Within r2SCAN+rVV10, C12H12Cl3N2Sb (space group P-1) is found to have a mean Bader charge (N) of -1.38 e, a mean Bader charge (H) of 0.08 e, a mean Bader charge (C) of 0.17 e, a mean Bader charge (Sb) of 1.72 e and a mean Bader charge (Cl) of -0.64 e.

CsTiS2 (space group Ama2) was studied in r2SCAN+rVV10, where its formation energy equals -1.58 eV/atom.

Within r2SCAN+rVV10, ordered K1.5Na0.5Po (space group Ibam) is found to have an electrons per atom (filled shells, K 3p) of 6.0, a band centre from the valence band top (filled shells, K 3p) of -13.92 eV, an electrons per atom (filled shells, Po 6p) of 5.3 and a band centre from the valence band top (filled shells, Po 6p) of -0.56 eV.

Within r²SCAN, pyrochlore Y2Ge2O7 (space group Fd-3m) (at 300 K) is found to have a cubic forces at classical thermal displacements percent of harmonic of 12, a four phonon percent of heat carrying phonons scattering of 8 and a tunnelling percent of conductivity of 8.

LiBi3O4Br2 (space group Amm2) was studied in r²SCAN, where its field gradient Vzz (Li) equals 0.29 ×10²¹ V/m², its field gradient's asymmetry (Li) equals 0.02, its quadrupole coupling size (Li) equals 0.277 MHz, its highest NQR line (Li) equals 0.139 MHz, its field gradient Vzz (O) equals -5.77 ×10²¹ V/m² and its field gradient's asymmetry (O) equals 0.15.

Vanadium at the Cu position in Cu2SiSeS2 (space group Imm2) (in the growth that favours it most) was studied in r2SCAN with HSE06 band edges (remark: further charges may be stable), where its formation energy with Fermi level at valence band top (charge +2) equals 1.23 eV and its formation energy with Fermi level at valence band top (charge +1) equals 1.38 eV.

CuS6Br2 (space group P-1) was studied in r2SCAN+rVV10, where its hole density of states mass equals 4.2 m_e, its effective density of valence states at 300 K equals 2.1e+20 per cm³ and its distance to the next valence band of its spin equals 0.00 eV.

Within PBEsol, Sc2O (space group P4/nmm) is found to have a density of 3.953 g/cm³, a mean distance to the nearest neighbour of 2.213 Å, a lattice constant a of 3.157 Å, a lattice constant c of 8.929 Å and a mean distance from the O site to its 6 nearest neighbours of 2.236 Å.

RhPtAg (space group P4/nmm) was studied in r²SCAN, where its states at the Fermi level per eV per atom of its element (Rh 4d) equals 1.41, its states at the Fermi level per eV per atom of its element (Pt 5d) equals 0.63 and its states at the Fermi level per eV per atom of its element (Ag 4d) equals 0.052.

Within PBEsol, MoRu (space group Pmmn) is found to have a formation energy of 0.12 eV/atom.

Within optB88-vdW, KCu4AsS4 (space group P21) is found to have a volume of 19.7 Å³/atom. As measured, it has a volume of 19.65 Å³/atom (293 K, diffraction).

Within r2SCAN+U, CsSr2UO5 (space group Immm) is found to have a mean Bader basin volume (Cs) of 33.4 Å³, a mean Bader basin volume (Sr) of 17.9 Å³, a mean Bader basin volume (U) of 15.0 Å³ and a mean Bader basin volume (O) of 16.4 Å³.